Computed values

## Na2BaSi4 (sodium barium silicide) [Ima2]
r2SCAN results
average volume per atom: 26 Å^3/atom
experiment: volume 26.21 Å³/atom (296 K, diffraction)

## ErMoB3 (erbium molybdenum boride) [P21/m]
r2SCAN results
average volume per atom: 11 Å^3/atom
experiment: volume 11.31 Å³/atom (diffraction)

## GaSn2As (gallium tin arsenide) [I-42d]
PBEsol results
average volume per atom: 29 Å^3/atom

## Y0.238Mg0.762NiSb [F-43m], random alloy
r2SCAN results
average volume per atom: 19 Å^3/atom

## Mn2Pd2Ni3 intermetallic [C2/m]
PET-OMat-S (machine-learned potential) results
average volume per atom: 13 Å^3/atom

## SrMgIn2Zn2 intermetallic [P-3m1]
HSE03 results
average volume per atom: 24 Å^3/atom

## NaSrTeF [P4/nmm]
r2SCAN+rVV10 results
average volume per atom: 24 Å^3/atom

## CaMgPt2P2 (calcium magnesium platinum phosphide) [Pmc21]
r2SCAN results
average volume per atom: 18 Å^3/atom

## AgAuTeS3 [P21/m]
r2SCAN results
average volume per atom: 23 Å^3/atom

## Y8Al7SbO24 [P-1], nonmagnetic calculation
r2SCAN0 results
average volume per atom: 11 Å^3/atom

## Cs2InSbI6 [R-3]
r2SCAN+rVV10 results
average volume per atom: 46 Å^3/atom

## Mg7Au2In intermetallic [I4/mmm]
r2SCAN results
average volume per atom: 22 Å^3/atom

## RbCrSe2 [R3m]
HSE06 results
average volume per atom: 25 Å^3/atom

## FrPu2F8 (francium plutonium fluoride) [C2/m]
r2SCAN+U results
average volume per atom: 17 Å^3/atom

## Cd3NpO6 [R-3]
r2SCAN results
average volume per atom: 14 Å^3/atom

## Bi2IrTe5 (bismuth iridium telluride) [R-3m]
r2SCAN+rVV10 results
average volume per atom: 30 Å^3/atom

## C30H12O4 [P-1], pressure: 4 GPa
rVV10 results
average volume per atom: 8 Å^3/atom
experiment: C30H12O4 (P-1) at ambient pressure: volume 9.64 Å³/atom (100 K, diffraction)

## ZnGaF5 [Immm], +3% uniaxial strain along [100]
PET-MAD-S 1.6+D3(BJ) (machine-learned potential) results
average volume per atom: 13 Å^3/atom

## Mn3Fe2Co [Pm]
PET-OMat-S (machine-learned potential) results
average volume per atom: 11 Å^3/atom

## GdxBi1−xVO4 (x = 0.625) [I41/amd], chemically disordered alloy
r2SCAN results
average volume per atom: 14 Å^3/atom

## ScTi2PtN [I4/mcm]
SevenNet-0 (machine-learned potential) results
average volume per atom: 15 Å^3/atom

## NaUF5 (sodium uranium fluoride) [P21/c]
r2SCAN+U results
average volume per atom: 19 Å^3/atom

## CsPbCuS2 (cesium lead copper sulfide) [P2/c]
r2SCAN+rVV10 results
average volume per atom: 31 Å^3/atom

## TaFeP (tantalum iron phosphide) [Pnma]
r2SCAN results
average volume per atom: 12 Å^3/atom